## Mn4NCl5 (C2/m)
r2SCAN+U+rVV10 results
volume per atom: 19.3 Å3/atom

## hexagonal tungsten carbide
PBEsol results
volume per atom: 10.3 Å3/atom
experiment: volume 10.38 Å³/atom (diffraction)

## (As4S4)(SBr2) (P1)
r2SCAN+D4 results
volume per atom: 28.7 Å3/atom

## LiCo2Se2 (P-4m2)
r²SCAN results
volume per atom: 18.7 Å3/atom

## halite (sodium chloride), at 8 GPa
SCAN results
volume per atom: 18.0 Å3/atom
experiment: NaCl (Fm-3m) at ambient pressure: volume 22.43 Å³/atom (298 K, diffraction)

## α-copper gallium oxide, +1.2% isotropic strain within the (0001) plane
PBEsol results
volume per atom: 11.1 Å3/atom
experiment: unstrained CuGaO2 (R-3m): volume 11.32 Å³/atom (diffraction)

## WVN2 (P-6m2)
r²SCAN results
volume per atom: 9.4 Å3/atom

## zinc-blende ZnTe
r2SCAN+rVV10 results
volume per atom: 28.1 Å3/atom
experiment: volume 28.22 Å³/atom (diffraction)

## WPo3O9 (P63)
r2SCAN+rVV10 results
volume per atom: 13.1 Å3/atom

## CdSbO2Cl (P21/m)
r²SCAN results
volume per atom: 18.1 Å3/atom

## stishovite (silica) (P42/mnm)
LDA results
volume per atom: 7.7 Å3/atom
experiment: volume 7.77 Å³/atom (diffraction)

## Li2CoO2F (Cm)
r2SCAN+U results
volume per atom: 8.1 Å3/atom